Formula	Symmetry	System	Functional	Cell volume per atom [Å3/atom]	experiment
tetragonal mercury thioindate	I-42m	-	DFT (r2SCAN)	26	HgIn2S4 (Fd-3m): volume 22.57 Å³/atom (diffraction)
tetragonal GdRh2GeSi	P4/mmm	-	DFT (r2SCAN)	17	-
rhombohedral magnesium germanium nitride	R-3m	-	PET-MAD-S 1.6+D3(BJ) (machine-learned potential)	9	-
AlBAs2	P-4m2	at 6 GPa	PET-OMat-S (machine-learned potential)	18	-
EuBeSiO4	I-4	-	r2SCAN+rVV10	12	-
triclinic Sr2CoSbO6	P-1	-	r2SCAN+U	12	-
trigonal Ru2Pt	P-3m1	-	rev-vdW-DF2	14	-
triclinic Sb3AsO2S4	P1	-	r2SCAN+D4	21	-
orthorhombic ordered Sn0.5Si0.5O2	Cmmm	-	DFT (PBE)	10	-
fluorite-type strontium dichloride	Fm-3m	at 1 GPa	optB88-vdW	28	SrCl2 (Fm-3m) at ambient pressure: volume 28.23 Å³/atom (diffraction)
tetragonal Ga2AsBi	P-4m2	at 0.5 GPa	SCAN	22	-
2H-germanium carbide	-	at 3 GPa	DFT (PBEsol)	12	-
ScLiS2	P3m1	-	DFT (PBEsol)	19	-
ScGe2	Cmcm	-	DFT (r2SCAN)	18	-
monoclinic KLiZn3O4	Cm	-	hybrid DFT (HSE06)	12	-
orthorhombic PtCu4Zn2	Immm	-	DFT (r2SCAN)	13	-